When the vanadium molybdenum silicide VMo4Si3 [I4/mcm] is calculated with PBEsol+DMFT, the electronic heat capacity coefficient γ is 13.152 mJ/(mol K²). We ran r2SCAN on PtAlIrO6 [P-31c] and found that its energy above hull is 84 meV/atom, its cohesive energy is 5.09 eV/atom, its states at Fermi level is 0.33 per eV per atom, its unenhanced Sommerfeld coefficient is 7.11 mJ/(mol K²), its density is 9.48 g/cm³ and its formation energy with spin-orbit coupling is -1.404 eV/atom. When Ca2NbO4 [I4/mmm] is calculated with PBEsol+DMFT, the electronic heat capacity coefficient γ is 10.850 mJ/(mol K²). Measurements on PbCl2 (C23, Pnma) at ambient pressure find a heat capacity of 77.1 J/(mol K) (298.15 K). Measurements on PbCl2 (Pnma) at ambient pressure find a linear thermal expansion coefficient of 31 10⁻⁶/K (293 to 393 K) and a standard entropy of 32.5 cal/(mol K) (single crystal, 298 K, emf cell measurements). We ran PBEsol on cotunnite (PbCl2) (P = 8 GPa) and found that its lowest optical phonon at the zone centre (negative if imaginary) is 36.03 cm⁻¹, its mean linear thermal expansion coefficient at 300 K is 13.74 10⁻⁶/K, its mean Grüneisen parameter at 300 K is 1.661, its heat capacity at constant pressure at 300 K is 72.75 J/(mol K) and its entropy at 298.15 K is 115.59 J/(mol K). We ran r2SCAN on LaCoPO [P4/nmm] and found that its energy above hull is 0.0 meV/atom, its cohesive energy is 5.82 eV/atom, its states at Fermi level is 0.22 per eV per atom, its unenhanced Sommerfeld coefficient is 2.12 mJ/(mol K²) and its density is 6.22 g/cm³. When intermetallic TaMo2 [Fd-3m] is calculated with PBEsol+DMFT, the electronic heat capacity coefficient γ is 9.021 mJ/(mol K²). We ran r²SCAN+U on the chromium tin oxide CrSnO4 [C2/m] and found that its isochoric heat capacity (50 K) is 9.6 J/(mol K), its isochoric heat capacity (100 K) is 35.4 J/(mol K), its isochoric heat capacity (200 K) is 82.2 J/(mol K), its isochoric heat capacity (298 K) is 108.6 J/(mol K), its isochoric heat capacity (600 K) is 136.8 J/(mol K) and its isochoric heat capacity (1000 K) is 144.6 J/(mol K). When UNiP2 [I4/mmm] is calculated with r2SCAN, the energy above hull is 43 meV/atom, the cohesive energy is 5.15 eV/atom, the states at Fermi level is 0.50 per eV per atom, the unenhanced Sommerfeld coefficient is 4.68 mJ/(mol K²), the density is 9.20 g/cm³ and the formation energy with spin-orbit coupling is -0.938 eV/atom. When intermetallic Zr6Co2Rh [Immm] is calculated with r2SCAN, the energy above hull is 48 meV/atom, the cohesive energy is 5.74 eV/atom, the states at Fermi level is 0.77 per eV per atom, the unenhanced Sommerfeld coefficient is 16.29 mJ/(mol K²) and the density is 7.44 g/cm³. When PbMn(SO4)2 [P4_32_12] is calculated with r²SCAN+U, the vibrational entropy (50 K) is 34 J/(mol K), the vibrational entropy (100 K) is 91 J/(mol K), the vibrational entropy (200 K) is 186 J/(mol K), the vibrational entropy (298 K) is 259 J/(mol K), the vibrational entropy (600 K) is 421 J/(mol K) and the vibrational entropy (1000 K) is 560 J/(mol K). We ran r2SCAN on intermetallic FeCoAl12 [Amm2] and found that its isochoric heat capacity (50 K) is 41 J/(mol K), its isochoric heat capacity (100 K) is 144 J/(mol K), its isochoric heat capacity (200 K) is 265 J/(mol K), its isochoric heat capacity (298 K) is 305 J/(mol K), its isochoric heat capacity (600 K) is 337 J/(mol K) and its isochoric heat capacity (1000 K) is 344 J/(mol K). When the calcium iridium boride Ca2IrB [R3m] is calculated with r²SCAN+rVV10, the energy above hull is 34 meV/atom, the cohesive energy is 5.01 eV/atom, the states at Fermi level is 0.55 per eV per atom, the unenhanced Sommerfeld coefficient is 5.16 mJ/(mol K²), the density is 5.26 g/cm³ and the formation energy with spin-orbit coupling is -0.420 eV/atom. We ran PBEsol on the ruthenium bismuth selenide RuBiSe [P2_1/c] and found that its lowest optical phonon at the zone centre (negative if imaginary) is 69.53 cm⁻¹, its mean linear thermal expansion coefficient at 300 K is 7.582 10⁻⁶/K, its mean Grüneisen parameter at 300 K is 1.487, its heat capacity at constant pressure at 300 K is 71.16 J/(mol K) and its entropy at 298.15 K is 99.84 J/(mol K). We ran r2SCAN on LaCuOS [P4/nmm] and found that its isochoric heat capacity (50 K) is 29.2 J/(mol K), its isochoric heat capacity (100 K) is 56.0 J/(mol K), its isochoric heat capacity (200 K) is 80.8 J/(mol K), its isochoric heat capacity (298 K) is 89.6 J/(mol K), its isochoric heat capacity (600 K) is 96.8 J/(mol K) and its isochoric heat capacity (1000 K) is 98.8 J/(mol K). We ran r2SCAN on SrMg3In4 [P4/mmm] and found that its energy above hull is 88 meV/atom, its cohesive energy is 2.30 eV/atom, its states at Fermi level is 0.33 per eV per atom, its unenhanced Sommerfeld coefficient is 6.24 mJ/(mol K²) and its density is 5.10 g/cm³. When Tl3USb2Se6 [C2/m] is calculated with r²SCAN+rVV10, the energy above hull is 33 meV/atom, the cohesive energy is 3.56 eV/atom, the states at Fermi level is 0.20 per eV per atom, the unenhanced Sommerfeld coefficient is 5.6 mJ/(mol K²), the density is 7.48 g/cm³ and the formation energy with spin-orbit coupling is -0.609 eV/atom. When Ta2Ru3Ga [P4/mmm] is calculated with r2SCAN, the energy above hull is 92 meV/atom, the cohesive energy is 6.76 eV/atom, the states at Fermi level is 0.60 per eV per atom, the unenhanced Sommerfeld coefficient is 8.52 mJ/(mol K²), the density is 13.56 g/cm³ and the formation energy with spin-orbit coupling is -0.494 eV/atom. We ran r2SCAN on Sc6Se5 [C2/m] and found that its energy above hull is 58 meV/atom, its cohesive energy is 4.96 eV/atom, its states at Fermi level is 0.56 per eV per atom, its unenhanced Sommerfeld coefficient is 14.6 mJ/(mol K²) and its density is 4.72 g/cm³. As measured, NbC (Fm-3m) has a Sommerfeld coefficient of 3 mJ/(mol K²) (from the normal state's heat capacity, on a pressed powder). We ran PBEsol with the coupling to phonons on cubic NbC and found that its Sommerfeld coefficient γ is 3.02 mJ/(mol K²). We ran r2SCAN on Y3MgN [Pm-3m] and found that its energy above hull is 2 meV/atom, its cohesive energy is 4.60 eV/atom, its states at Fermi level is 0.78 per eV per atom, its unenhanced Sommerfeld coefficient is 9.25 mJ/(mol K²) and its density is 4.36 g/cm³. When HfZrRu2 [P4/mmm] is calculated with r2SCAN, the energy above hull is 2 meV/atom, the cohesive energy is 6.95 eV/atom, the states at Fermi level is 0.20 per eV per atom, the unenhanced Sommerfeld coefficient is 1.92 mJ/(mol K²), the density is 11.47 g/cm³ and the formation energy with spin-orbit coupling is -0.794 eV/atom. When half-Heusler VCoSn is calculated with r2SCAN, the vibrational entropy (50 K) is 6.0 J/(mol K), the vibrational entropy (100 K) is 23.4 J/(mol K), the vibrational entropy (200 K) is 58.8 J/(mol K), the vibrational entropy (298 K) is 84.6 J/(mol K), the vibrational entropy (600 K) is 134.4 J/(mol K) and the vibrational entropy (1000 K) is 172.2 J/(mol K). When intermetallic Hf2GaBi3 [P-4m2] is calculated with r2SCAN, the energy above hull is 85 meV/atom, the cohesive energy is 3.94 eV/atom, the states at Fermi level is 0.41 per eV per atom, the unenhanced Sommerfeld coefficient is 5.76 mJ/(mol K²), the density is 12.11 g/cm³ and the formation energy with spin-orbit coupling is -0.190 eV/atom. We ran r2SCAN on intermetallic TaMn2Al5 [I4/mmm] and found that its energy above hull is 38 meV/atom, its cohesive energy is 4.36 eV/atom, its states at Fermi level is 0.51 per eV per atom, its unenhanced Sommerfeld coefficient is 9.60 mJ/(mol K²), its density is 6.09 g/cm³ and its formation energy with spin-orbit coupling is -0.307 eV/atom.